Computed values

compound; space group; functional; result; measured
C14H6CuN7; C2221; r2SCAN+rVV10; calculated least direct gap 2.19 eV; -
molybdenum manganese arsenide MoMnAs; P-43m; HSE06 hybrid DFT; calculated band gap 0.00 eV; -
intermetallic Y3Rh4Sn; R-3m; r2SCAN meta-GGA; "magnetisation 0.037 T; spin polarisation at Fermi level 9 %"; -
nickel iridium fluoride NiIrF6; R-3; r2SCAN+U; "other spins edge below the valence band top 0.17 eV; other spins edge above the conduction band bottom 2.39 eV"; -
yttrium palladium sulfide YPd5S; P4/mmm; BEEF-vdW; "reflectance at 589 nm 47.33 %; refractive index at 589 nm 2.955; extinction coefficient at 589 nm 2.608; refractive index at 193 nm 1.318; extinction coefficient at 193 nm 1.909"; -
PbF2; Fm-3m; rVV10; volume 17.8 Å³ per atom; volume 17.46 Å³/atom (diffraction)
V5Nb3; P4/mmm; DFT (PBEsol); volume 14.7 Å³ per atom; -
sodium thallium niobium selenide NaTl2NbSe4; I-4; HSE06 hybrid DFT; calculated band gap 2.44 eV; -